[r2SCAN] K3CoRh2Se6 (C2/m): electron effective mass along the a axis = 0.36 mₑ, electron effective mass along b = 0.37 mₑ, electron effective mass perpendicular to the ab plane = 0.72 mₑ
[r2SCAN] SrMg2Au2Zn2 (R-3m): DOS at the Fermi level = 0.44 per eV per atom
[B3LYP] zirconium(IV) chloride (ZrCl4) (P2/c) (remark: it relaxed far from the starting structure): lattice parameter along the a axis = 10.008 Å, b-axis lattice constant = 11.791 Å, c-axis length = 6.430 Å, lattice parameter β = 99.40 ° [measured: a = 6.361, b = 7.407, c = 6.256 Å (X-ray diffraction, on the paper's own axes)]
[r2SCAN] Lu2AlSi2 (Immm): imaginary part of the interband dielectric function at 3 eV = 17, imaginary part of the interband dielectric function at 5 eV = 10
[Eliashberg theory (on r²SCAN's linear response, with PBEsol's spin-orbit correction)] Ti2NbTe6 (P-31m), spin-orbit: if heavy: intrinsic coherence length ξ0 (r²SCAN, SOC-corrected where applicable) = 137 nm, relative width of the superconducting gap distribution on the Fermi surface in r2SCAN, with any spin-orbit coupling correction = 61 %, product λ⟨ω²⟩ of EPC constant and mean square phonon frequency in r2SCAN, with any SOC correction = 109 meV²
[r2SCAN] LaPdAl4Ge2 (R-3m): nearest-neighbour bond length d(Pd–Al) = 2.52 Å, nearest-neighbour bond length d(Al–Ge) = 2.59 Å, nearest-neighbour bond length d(La–Ge) = 3.09 Å
[r2SCAN] AlB2-type yttrium diboride: mass per unit volume = 5.04 g/cm^3, ΔE vs. competing phases = -5 meV/atom, atomisation energy per atom = 6.13 eV per atom, density of states at the Fermi level = 0.28 per eV per atom [measured: density = 5.05 g/cm³ (AlB2 type, calculated from the unit cell)]
[r2SCAN] Ag6Au5In (Immm): optical reflectivity R at 450 nm = 65 %, optical reflectivity R at 550 nm = 80 %, optical reflectivity R at 633 nm = 87 %, optical reflectivity R at 650 nm = 88 %
[r2SCAN] IrSi64 (R-3m), (10-11) face: surface energy σ = 1.36 J/m^2
[r²SCAN+rVV10] Cs5BiF2 (Cmcm): average Bader volume per Cs atom = 42.4 Å³, average Bader volume per Bi atom = 75.2 Å³, average Bader volume per F atom = 18.6 Å³
[r²SCAN+U] Bi3NiMn2O9 (C2/c): partial DOS of Bi 6s states at EF per eV and Bi atom = 0.002, partial DOS of Bi 6p states at EF per eV and Bi atom = 0.005, partial DOS of Ni 3d states at EF per eV and Ni atom = 0.042, partial DOS of Mn 3d states at EF per eV and Mn atom = 0.22, partial DOS of O 2p states at EF per eV and O atom = 0.057
[r2SCAN] Cu3MnSe2S2 (Cmm2): phonon free energy Fph(50 K) = 33 meV/atom, phonon free energy Fph(100 K) = 29 meV/atom, phonon free energy Fph(200 K) = 10 meV/atom, phonon free energy Fph(298 K) = -19 meV/atom, phonon free energy Fph(600 K) = -152 meV/atom, phonon free energy Fph(1000 K) = -387 meV/atom
[r2SCAN] NiAl2Si (P-3m1): DOS at the Fermi level = 0.23 per eV per atom
[r2SCAN] VCo2Rh (P4/mmm): Curie point Tc = 1110 K, mean-field ordering temperature = 1390 K, magnon bandwidth W = 772 meV
[r2SCAN] ZrSnTe (P4/nmm): mean Zr on-site force constant = 130 N/m, mean Sn on-site force constant = 139 N/m, mean Te on-site force constant = 107 N/m
[r²SCAN+rVV10] Ca4As2Se (Fd-3m): phonon free energy Fph(50 K) = 28 meV/atom, phonon free energy Fph(100 K) = 24 meV/atom, phonon free energy Fph(200 K) = 3 meV/atom, phonon free energy Fph(298 K) = -29 meV/atom, phonon free energy Fph(600 K) = -170 meV/atom, phonon free energy Fph(1000 K) = -416 meV/atom